First-principles data

orthominasragrite (VO(SO4)·5H2O)
functional: r²SCAN+U+rVV10
magnitude of e²qQ/h at the S site: 2.14 MHz
maximum sulfur nuclear quadrupole resonance (NQR) frequency: 1.17 MHz

KTlB2H8 in R-3m
functional: r²SCAN shifted to the HSE06 gap
refractive index extrapolated to infinite wavelength: 1.71
ion-clamped dielectric constant: 2.92
index of refraction n for 589 nm light: 1.74
zero-frequency electronic birefringence Δn(0): 0.003
optical birefringence at 589 nm: 0.003
Abbe number (ν_d): 31

AlPd4Sr4 in P42/n
functional: r²SCAN
Drude plasma frequency: 2.54 eV
RMS Fermi velocity: 3.64 ×10⁵ m/s
λ × ρ_0: 30.8 ×10⁻¹⁶ Ω m²
smallest principal plasma frequency: 2.10 eV
largest principal plasma frequency: 2.73 eV
product of resistivity and electron mean free path along the most favourable axis: 27.4 ×10⁻¹⁶ Ω m²

CrB-type NbB
functional: r²SCAN
mean Bader atomic volume of niobium: 13.0 Å³
mean Bader atomic volume of boron: 9.8 Å³

NbIrS4 in Pmn21
functional: r²SCAN + SOC
remark: The undoped crystal's own electrons and holes change the coefficient by 10 μV/K or more up to 10¹⁸ per cm³ at 300 K, up to 10²⁰ at 600 K and up to 10²⁰ at 900 K, and the second set's often at heavier doping and lower temperature too. Those values, of which some even have their sign reversed, hang on the gap, and on giving electrons and holes the same relaxation time. r2SCAN usually makes a gap too narrow. HSE06 gives these bands a gap of 0.85 eV
Seebeck coefficient S_c of the undoped material at 300 K: 403 uV/K
Seebeck coefficient S_c of the undoped material at 600 K: 320 uV/K
Seebeck coefficient S_c of the undoped material at 900 K: 234 uV/K

NpMgS3 in P21/m
functional: r²SCAN
effective hole mass 8° away from the [10−1] direction: 0.21 m₀
b-axis hole effective mass: 0.64 m₀
effective hole mass 10° away from the [101] direction: 0.90 m₀

AlTi2N in R3m
functional: r²SCAN
unscreened free-carrier plasma energy ħω_p: 3.88 eV
lowest of the three principal unscreened plasma energies: 2.93 eV
first (lowest) plasmon energy: 15.28 eV
solar absorptance α_s (opaque): 48 %
luminous transmittance of a 10 nm thick film: 25 %
hyperbolic spectral bandwidth Δ(ħω): 0.00 eV

TiPb2F8 in C2/m
functional: r²SCAN
cell volume per atom: 16.0 Å3/atom

Cs2MnF5 in P4/mmm
functional: r²SCAN+U
net magnetization: 0.00 μB/atom

SnP4 in P21/c
functional: r²SCAN + SOC
remark: The undoped crystal's own electrons and holes change the coefficient by 10 μV/K or more up to 10²⁰ per cm³ at 300 K, up to 10²⁰ at 600 K and up to 10²¹ at 900 K, and the second set's often at heavier doping and lower temperature too. Those values, of which some even have their sign reversed, hang on the overlap, and on giving electrons and holes the same relaxation time. r2SCAN can close a real gap. HSE06 gives these bands no gap
undoped thermopower S at 300 K with relaxation time inversely proportional to the DOS: 68 uV/K
undoped thermopower S at 600 K with relaxation time inversely proportional to the DOS: 74 uV/K
undoped thermopower S at 900 K with relaxation time inversely proportional to the DOS: 70 uV/K

NiMgLaN3 in P21/m
functional: r²SCAN
cell volume per atom: 17.5 Å3/atom

Ho2Cs3Br9 in R-3c
functional: r²SCAN+rVV10 shifted to the HSE06 gap
ordinary-ray index of refraction at a wavelength of 589 nm: 1.85
c-axis refractive index at 589 nm: 1.83

Nd5As2O10Cl in C2/m
functional: HSE06
remark: 4f levels left out
theoretical band gap: 4.47 eV

KH2PO2 in C2/c
functional: r²SCAN shifted to the HSE06 gap
refractive index extrapolated to infinite wavelength: 1.54
ion-clamped dielectric constant: 2.38
index of refraction n for 589 nm light: 1.56
zero-frequency electronic birefringence Δn(0): 0.049
optical birefringence at 589 nm: 0.050
Abbe number (ν_d): 60

Al2GeS in I-42d, -0.5% biaxial strain in the (110) plane
functional: HSE06
theoretical minimum direct energy gap: 2.097 eV
strain energy per atom: 0.505 meV atom⁻¹
mean biaxial stress (tension positive): -0.740 GPa

Sc4Pb3O9 in R-3
functional: HSE06
density: 7.099 g/cm³
average nearest-neighbor distance ⟨d_NN⟩: 2.164 Å
unit-cell parameter a: 5.716 Å
lattice parameter c: 23.45 Å
average distance from the Pb site to its first coordination shell: 2.789 Å

Ag2O in Ibam
functional: r²SCAN
cell volume per atom: 16.5 Å3/atom
expt.: Ag2O (Pn-3m): volume = 17.50 Å³/atom (diffraction)

MnSrSeO6 in P312
functional: r²SCAN+U
phonon cut-off frequency ν_max: 742 cm⁻¹
highest zone-center longitudinal optical phonon frequency: 736 cm⁻¹
mean vibrational frequency: 412 cm⁻¹
Debye temp. (from avg. phonon frequency): 790 K
largest phonon band gap: 54 cm⁻¹
vibrational zero-point energy: 76.6 meV atom⁻¹

SnY2La in P4/mmm
functional: r²SCAN
cell volume per atom: 31.0 Å3/atom

HfZnCl6 in P-31c
functional: HSE06
theoretical band gap: 5.11 eV

Ho(C2O4)F·4H2O in C2/c
functional: r²SCAN+rVV10
E_form: -1.59 eV per atom

Ag6GeO8Se in I41/amd, at 300 K
functional: r²SCAN
median mean free path of heat carriers: 8.3 nm
median speed of heat-carrying phonons: 1.6 km/s
median τ_ph (heat carriers): 4.7 ps

RbCsTe in F-43m
functional: GGA-PBEsol
theoretical minimum direct energy gap: 2.247 eV

SnHg2Ag2NbZr14 in P42/m
functional: r²SCAN+rVV10
rigidity modulus: 61 GPa
modulus of elasticity: 155 GPa